A 2D sheet of H4MgMnO4 was studied in PBEsol (remark: not the ground state), where its average in-plane Young's modulus of the sheet equals 54.17 N/m and its maximum site-projected spin moment equals 4.120 μ_B. Within GW (G0W0@PBE), trigonal Ga3AlP4 in P3m1 is found to have a theoretical minimum direct band gap of 2.325 eV. tetragonal IrPt in P4/mmm was studied in PBEsol, where its polycrystalline longitudinal elastic wave velocity v_l equals 4.875 km/s, its speed of sound (shear waves, polycrystal) equals 2.530 km/s and its Θ_D (elastic) equals 345.6 K. Within MS2, MgZnSe2 in P3m1 (+1% biaxial strain in the (0001) plane) is found to have an orientationally averaged effective hole mass (harmonic average) of 0.394 m_0. Within optB88-vdW, tetragonal HfZrC2 in P4/mmm is found to have a volume of 12.9 Å3/atom. trigonal Ag2AuIn4Sn2 in P-3m1 was studied in r2SCAN, where its density ρ equals 8.40 g cm⁻³, its signed distance to the hull of all other phases (positive above) equals 46 meV atom⁻¹, its atomisation energy per atom equals 2.89 eV/atom and its Fermi-level density of states equals 0.35 per eV per atom. Within PBE, Cs3GdI2Cl4 in C2/c is found to have a ΔE_f of -1.99 eV/atom. cubic KI in Fm-3m was studied in PBEsol, where its volume equals 43.1 Å3/atom. As measured, it has a volume of 43.78 Å³/atom (diffraction). Within PBE+SOC, tetragonal AlCd2 in I4/mmm (fixed AlAu2 cell) is found to have a theoretical E_gap of 0.00 eV. Within r2SCAN, orthorhombic Ca2NiSn2 in Pmmn is found to have a density ρ of 5.05 g cm⁻³, a signed distance to the hull of all other phases (positive above) of 0 meV atom⁻¹, an atomisation energy per atom of 3.67 eV/atom and a Fermi-level density of states of 0.47 per eV per atom. trigonal InSe in P3m1 was studied in HSE06 with spin-orbit coupling, where its HSE06+SOC band gap equals 0.61 eV, its HSE06 spin-splitting energy ΔE at the VBM equals 35 meV, its HSE06 spin-splitting energy ΔE at the CBM equals 2 meV, its Rashba parameter at the conduction band minimum (HSE06) equals 0.24 eV Å, its uniaxial spin fraction at the CB edge (HSE06) equals 50 % and its overall weight of one spin axis in the CB-edge spin texture with the HSE06 hybrid functional equals 50 %. Measurements on InSe (phase not stated) find a band gap of 1.27 eV (single crystal, n-type, long-wavelength photoresponse cut-off, photocurrent spectrum cut-off). triclinic CuCdCl4·4H2O in P-1 was studied in r2SCAN+rVV10, where its density ρ equals 2.93 g cm⁻³, its signed distance to the hull of all other phases (positive above) equals -12 meV atom⁻¹ and its atomisation energy per atom equals 3.36 eV/atom. Within PBE, cubic WNi3C in Pm-3m is found to have a density ρ of 11.11 g cm⁻³, a signed distance to the hull of all other phases (positive above) of 603 meV atom⁻¹, an atomisation energy per atom of 5.60 eV/atom and a Fermi-level density of states of 1.13 per eV per atom. Within rev-vdW-DF2, a 2D sheet of monoclinic Sn2SSe3 in Pm (1-layer) (remark: doubtful) is found to have a surface ionization potential of 6.28 eV. Within r2SCAN+U+rVV10, monoclinic MnPO4 in P21/c is found to have a ΔE_f of -2.24 eV/atom. trigonal YAgSe2 in P-3m1 was studied in r2SCAN, of the electrons alone, at long wavelengths, where its birefringence equals 0.028 and its refractive index equals 2.939. Within r2SCAN, hexagonal LiBr in P63/mmc is found to have a ΔE_f of -1.73 eV/atom. When LiBr (NaCl type, Fm-3m) is measured, the formation enthalpy is -83.9 kcal/mol (298 K). Within PBE, tetragonal CsRbH2 in P4/mmm is found to have a static ε_r of 12.1. Within r2SCAN, for the best-conducting or the mean polarisation, Nb6AlSn in Pm-3 (remark: above a zero of ε1 at 1.72 eV that is too damped to count) is found to have an energy of the lowest-lying plasmon mode for the most conducting or the mean polarization of 19.44 eV. tetragonal Cu2ZrSeI4 in I4 was studied in r2SCAN+rVV10, where its net magnetic moment μ equals 0.00 Bohr magnetons per atom. Within r2SCAN+rVV10, NdInS2 in R-3m (no spin) is found to have a ΔE_f of -1.57 eV/atom. Within PBEsol, rhombohedral MgSiS3 in R-3 is found to have a m_e* of 0.49 m_0. Within MACE-MPA-0 (machine-learned potential), trigonal YAlNAs in P3m1 is found to have an incompressibility of 80 GPa. cubic Ta3Ni in Pm-3m was studied in PBEsol (remark: without LO-TO splitting), where its top zone-centre optical mode equals 195 cm^-1.